First-principles data

alpha-AlO(OH) by B3LYP → B_0 144 GPa; vs expt.: bulk modulus 145.3 GPa (ultrasonics by Haussühl)
CuS2 in Pnnm, no. 58 by r2SCAN → B_0 87 GPa; vs expt.: CuS2 (Pa-3): bulk modulus 99 GPa (powder, synchrotron X-ray diffraction in a diamond anvil cell to 29.6 GPa)
Ba3Si5 in Cmcm, no. 63 by r2SCAN → B_0 41 GPa
LiMo3O2N2 in P21/m, no. 11 by r2SCAN → B_0 221 GPa
marcasite-type MnSb2 in Pnnm by r2SCAN → B_0 54 GPa
SrPt2GaSi in P4/nmm by r2SCAN → B_0 119 GPa
Fe6CoIr in P4/mmm, no. 123 by r2SCAN → B_0 210 GPa
Pb6TiO8 in P21, no. 4 by r2SCAN → B_0 21 GPa
Au4Al3 in Im-3m, no. 229 by PBEsol → B_0 131 GPa
Cd3Zn2S4Se in R3m by PBEsol → B_0 63 GPa
KZr2F8 in C2/m by r2SCAN → B_0 88 GPa
ZnHPO4·H2O in P-1, no. 2 by r2SCAN+rVV10 → B_0 57 GPa
gamma-TiAl in P4/mmm by r2SCAN → B_0 121 GPa; vs expt.: TiAl (γ, P4/mmm): bulk modulus 111 GPa
AgInSe2O8 in C2/m, no. 12 by SevenNet-0 (machine-learned potential) → B_0 29 GPa
L12 Ni3Al by EAM (force field) → B_0 114 GPa; vs expt.: bulk modulus 174 GPa
CsRb2TlCl4 in P2/m by PBEsol → B_0 17 GPa